DFT (LDA) run on SrMgCd5 in I-4m2 (remark: doubtful: it includes the strain energy of another functional's geometry) finished: formation energy = -0.25 eV per atom
DFT-r2SCAN run on Pt8 Zr1 in I4/mmm finished: formation energy = -0.55 eV per atom
DFT-r2SCAN run on Ga2 Pt3 Y1 in P63/mmc finished: formation energy = -1.03 eV per atom
r2SCAN+rVV10 run on Ba1 Ir1 Sr3 in Pmn21 finished: formation energy = -0.14 eV per atom
DFT-r2SCAN run on C1 Cu1 Fe1 in C2/m finished: formation energy = 0.06 eV per atom
DFT-r2SCAN run on Al14 Ta1 in P42/mnm finished: formation energy = 0.01 eV per atom
r2SCAN+rVV10 run on Hf1 Pb1 Rb2 S4 in C2/c finished: formation energy = -1.48 eV per atom
DFT-r2SCAN run on manganese thiochromite in C2/m finished: formation energy = -1.08 eV per atom
DFT-r2SCAN run on Cs1 H1 Pb26 Se26 in Fm-3m finished: formation energy = -0.65 eV per atom
vdW-DF-cx run on Mg1 O4 Y2 in Cmcm (remark: doubtful: it includes the strain energy of another functional's geometry) finished: formation energy = -3.35 eV per atom
DFT-r2SCAN run on In5 K1 S8 in C2/m finished: formation energy = -0.88 eV per atom
DFT-PBEsol run on Pd1 Zn5 in Amm2 finished: formation energy = -0.21 eV per atom
r2SCAN+U run on SrLaTi2O6 in Pc finished: formation energy = -3.52 eV per atom
DFT-HSE06 run on Ca3 Ga2 N4 in C2/c finished: formation energy = -0.76 eV per atom
r2SCAN+U run on LuUO4 in R-3m finished: formation energy = -3.74 eV per atom
DFT-r2SCAN run on Ag3 Cl2 F3 in Cm finished: formation energy = -0.98 eV per atom
DFT-r2SCAN run on Cu2 Mg3 Rh1 in P4/mmm finished: formation energy = -0.22 eV per atom
DFT-r2SCAN run on Sr(Rh0.25Ir0.75)2 in Fd-3m, random-alloy phase finished: formation energy = -0.32 eV per atom
DFT-PBEsol run on Ba2 Cd1 In1 in Fm-3m finished: formation energy = -0.38 eV per atom
DFT-r2SCAN run on ordered IrGa0.5Al0.5 in Fm-3m finished: formation energy = -0.72 eV per atom
DFT-r2SCAN run on ordered Hf0.75Zr0.25Re2 in P3m1 finished: formation energy = -0.45 eV per atom
SG4 run on Rb3 Se6 Si2 Tl1 in P1 (remark: doubtful: it includes the strain energy of another functional's geometry) finished: formation energy = -0.81 eV per atom
r2SCAN+U+rVV10 run on FeSO4·4H2O in P21/c finished: formation energy = -1.28 eV per atom; vs experiment: formation enthalpy -1.226 eV per atom (at 298 K)
r2SCAN+rVV10 run on Ge17 P6 Te3 in R-3c finished: formation energy = 0.05 eV per atom
TM run on Au3 Mn2 in I4/mmm (remark: doubtful: it includes the strain energy of another functional's geometry) finished: formation energy = -0.06 eV per atom
DFT-r2SCAN run on In1 N3 W1 in R-3m finished: formation energy = -0.19 eV per atom
DFT-HSE06 run on In4 Ir1 Ni1 in P4/mmm finished: formation energy = -0.22 eV per atom
DFT-PBEsol run on Ni5 V1 in C2/m finished: formation energy = -0.18 eV per atom
DFT-PBEsol run on W2Si in P-3m1 finished: formation energy = 0.14 eV per atom
PBE+D3 run on Ba1 Ga2 O8 Si2 in C2/c finished: formation energy = -2.58 eV per atom
DFT-r2SCAN run on Ag1 Au1 Ba1 Sn2 in I-4m2 finished: formation energy = -0.52 eV per atom
rev-vdW-DF2 run on Pt1 Te1 in R-3m finished: formation energy = -0.32 eV per atom